DFT results

La2SnTe in C2/c | r2SCAN+rVV10 | plasma energy ħω_p: 1.33 eV | √⟨v_F²⟩: 3.67 ×10⁵ m/s | ρ$_{0λ}$ product: 109 ×10⁻¹⁶ Ω m² | minimum plasma frequency: 1.21 eV | plasma frequency along the direction where it is highest: 1.45 eV | ρλ product along the best axis: 88.7 ×10⁻¹⁶ Ω m²
triclinic C$_{12}$H$_{12}$Br$_{2}$Cl$_{2}$CuN$_{2}$ in P$\bar{1}$ | r2SCAN+rVV10 | average volume per atom: 11.8 A^3/atom [experiment: volume = 12.40 Å³/atom (111 K, diffraction)]
orthorhombic PdNiTe$_{2}$ in Immm | r2SCAN+rVV10 | N(E$_{F}$) including spin-orbit coupling: 0.40 per eV per atom
SrCaBN2F in Pnma | r²SCAN | average volume per atom: 14.8 A^3/atom
triclinic C$_{31}$H$_{34}$Co$_{3}$O$_{6}$P$_{3}$ in P1 | r2SCAN+rVV10 | density-of-states mass of conduction electrons: 19 mₑ | N$_{c}$ at room temperature: 2e+21 cm⁻³ | spacing of the two lowest CBs: 0.57 eV | density of states effective mass of holes: 16 mₑ | effective valence band density of states (300 K): 1.6e+21 cm⁻³ | valence-band separation E$_{v1}$ − E$_{v2}$: 0.00 eV
monoclinic Tl$_{3}$LiNa$_{2}$I$_{6}$ in C2/m | r2SCAN+rVV10 | ⟨V$_{Bader}$⟩(Na): 10.2 Å³ | ⟨V$_{Bader}$⟩(Li): 4.5 Å³ | ⟨V$_{Bader}$⟩(Tl): 33.2 Å³ | ⟨V$_{Bader}$⟩(I): 51.4 Å³
orthorhombic Mo$_{2}$WB$_{3}$ in Cmcm, dilute Cu impurity | r²SCAN | enthalpy of dissolution per Cu atom: 0.92 eV | enthalpy of dissolution per Cu atom at saturation: 0.92 eV | ΔV per Cu atom: -2.0 Å³ | solution enthalpy difference (at saturation minus from the element): 0.00 eV
cubic AlIrTiMg in F$\bar{4}$3m | r²SCAN | compression modulus: 161 GPa
C7H6Cl4N2O2 in Cc | r2SCAN+D3(BJ) | hole effective mass (harmonic mean over directions): 5.506 mₑ
1L-GaSe/1L-BiBrTe | r2SCAN+rVV10 with HSE06 band edges | conduction-band offset (top layer minus the bottom layer): 1.14 eV
a-ZrO$_{2}$–crystalline Mo$_{3}$VC$_{4}$ interface | r2SCAN with HSE06 band edges (remark: a learned potential made the glass; doubtful) | p-type barrier height: 3.665 eV
rhombohedral Ba$_{2}$MgB$_{2}$O$_{6}$ in R$\bar{3}$m, Li$_{Mg}$ | r2SCAN with HSE06 band edges (remark: further charges may be stable) | full width at half maximum of the emission band at room temperature for electron capture at charge 0: 0.76 eV
BaYMnO4 in Pnma | r2SCAN+U | electron effective mass along the b axis: 0.56 mₑ | effective electron mass in the c direction: 6.8 mₑ
orthorhombic Cu$_{6}$TiY in Pmm2 | MS-PBEl | calculated E$_{g}$: 0.00 eV
tetragonal TiAlN$_{2}$ in P4/mmm, neutral Va$_{N}$, N-rich chemical potentials | r²SCAN | formation energy E$_{f}$: 3.19 eV
monoclinic PdCu$_{2}$F$_{8}$ in C2/m | r2SCAN+rVV10 | exfoliation energy (E$_{exf}$): 24.1 meV Å⁻² | E$_{exf}$: 82 meV atom⁻¹ | monolayer E$_{vac}$ − E$_{VBM}$: 8.13 eV | single-layer electron affinity: 6.81 eV
monoclinic Ga$_{2}$InAg in C2/m | r²SCAN | CIE 1976 lightness: 92 | CIELAB red-green coordinate a*: -1 | b* (CIELAB color): -1 | colour coordinate C* (CIELAB): 2
hexagonal In$_{5}$RuY$_{3}$ in P$\bar{6}$2m | r²SCAN | Y 4d electron count per atom (filled states): 2.0 | occupied Y 4d band center relative to the Fermi level: -1.75 eV | Ru 4d electron count per atom (filled states): 7.5 | occupied Ru 4d band center relative to the Fermi level: -1.42 eV | In 5s electron count per atom (filled states): 1.0 | occupied In 5s band center relative to the Fermi level: -5.92 eV
hexagonal Zn$_{2}$CuCa$_{2}$P$_{3}$ in P6$_{3}$/mmc, O$_{P}$, Wyckoff position 4f (1/3, 2/3, 0.07), most favorable growth conditions for the defect | r2SCAN with HSE06 band edges (remark: further charges may be stable) | midgap formation energy: 2.26 eV
tetragonal RhEuGe$_{3}$ in I4mm | r2SCAN+U | average spin moment per Eu atom including induced moments: 6.98 Bohr magnetons
trigonal SnTi$_{2}$Sr$_{3}$O$_{9}$ in P$\bar{3}$m1 | GGA-PBEsol | elastic constant C$_{33}$: 302.8 GPa | elastic constant C$_{44}$: 111.1 GPa | VRH Poisson's ratio: 0.250 | longitudinal sound speed in the polycrystalline material: 7.514 km s⁻¹ | shear sound speed (polycrystalline): 4.339 km s⁻¹ | θ$_{D}$ from the mean sound velocity: 621.3 K
LiMgAlH6 in P321 | r²SCAN | per-axis rms displacement of Li atoms from equilibrium at 298 K: 0.128 Å | per-axis rms displacement of Mg atoms from equilibrium at 298 K: 0.099 Å | per-axis rms displacement of Al atoms from equilibrium at 298 K: 0.090 Å | per-axis rms displacement of H atoms from equilibrium at 298 K: 0.152 Å
tetragonal BaLiNaGeS$_{4}$ in I$\bar{4}$ | r²SCAN | mean Bader effective charge Q$_{B}$ of Na: 0.85 e | mean Bader effective charge Q$_{B}$ of Li: 0.89 e | mean Bader effective charge Q$_{B}$ of Ba: 1.52 e | mean Bader effective charge Q$_{B}$ of Ge: 1.45 e | mean Bader effective charge Q$_{B}$ of S: -1.18 e
rhombohedral ZrP$_{2}$Se$_{6}$ in R3 | r2SCAN+rVV10 | Zr phonon band center: 165 1/cm | P phonon band center: 377 1/cm | Se phonon band center: 137 1/cm